Calculated properties

Pm-3m CsPbCl3(110) on P63mc ZnO(11-20) by r²SCAN+rVV10 → work of separation 0.612 J/m², shortest distance across 2.32 Å, interface dipole -0.342 eV
trigonal Sr$_2$CaO$_3$ (P-3m1, no. 164), oxygen-site vacancy, 2d position, fractional coordinates 1/3, 2/3, 0.85 by r²SCAN with HSE06 band edges (remark: further charges may be stable) → emission width at 300 K (electron capture at charge +2) 0.54 eV
rhombohedral CsCeZn$_2$Br$_8$ (R-3, no. 148) by DFT-HSE06 → computed band gap 4.2 eV
HfTi4Ru5 (P4/mmm) by DFT-r2SCAN → reflectance (450 nm) 62 %, reflectance (550 nm) 58 %, reflectance (633 nm) 58 %, reflectance (650 nm) 58 %
tetragonal SrGa$_2$Sn$_2$ (I4/mmm, no. 139) by DFT-r2SCAN → reflectance (450 nm) 65 %, reflectance (550 nm) 62 %, reflectance (633 nm) 60 %, reflectance (650 nm) 59 %
BaMgPdGa2 (Imm2) by DFT-r2SCAN → colour CIELAB (L*) 83, colour CIELAB (a*) -1, colour CIELAB (b*) 9, colour CIELAB (C*) 9
Mn2Ni2IrPtAl2 (P-4m2) by DFT-r2SCAN → formation energy -0.7 eV/atom
tetragonal Sr$_2$La$_2$CuTi$_3$O$_{12}$ (P4/mmm, no. 123) by r²SCAN+U → electrons per atom (filled shells, Ti 3d) 1.9, band centre from the valence band top (filled shells, Ti 3d) -5.00 eV, electrons per atom (filled shells, O 2p) 5.0, band centre from the valence band top (filled shells, O 2p) -3.88 eV
trigonal GeSiTe$_3$ (P-31m, no. 162) by r²SCAN+rVV10 → mean phonon frequency (Ge) 109 cm-1, mean phonon frequency (Si) 323 cm-1, mean phonon frequency (Te) 95 cm-1
tetragonal CZTS (I-4, no. 82) by r²SCAN shifted to the HSE06 gap → refractive index at long wavelengths 2.79, electronic permittivity 7.78, refractive index at 589 nm 3.14, birefringence at long wavelengths 0.026, birefringence at 589 nm 0.094, onset of direct absorption at 1 per μm 1.36 eV [measured: refractive index 2.817 (at 590.4 nm, 300 K, spectroscopic ellipsometry), electronic permittivity 6.95 (Sellmeier extrapolation to infinite wavelength, spectroscopic ellipsometry)]
orthorhombic BaInP (Pnma, no. 62) by r²SCAN+rVV10 → formation energy -1.0 eV/atom
monoclinic C$_{12}$H$_6$F$_6$N$_2$O (C2/c, no. 15) by r²SCAN+rVV10 → electron effective mass 7.60 m_e
monoclinic osmium oxide tetrafluoride (P2$_1$/c, no. 14) by r²SCAN+rVV10 → mean Bader charge (Os) 2.79 e, mean Bader charge (O) -0.51 e, mean Bader charge (F) -0.57 e
Nb2Cu3Al (P63/mmc) by DFT-HSE06 → computed band gap 0.0 eV
LaPtSn (P-6m2), -3.6% biaxial strain in the (11-20) plane by HSEsol → volume 23 Å³/atom [measured: unstrained LaPtSn (Pnma): volume 23.63 Å³/atom (diffraction)]
orthorhombic Sc$_2$TeS$_2$ (Immm, no. 71) by r²SCAN+rVV10 → bulk modulus 57 GPa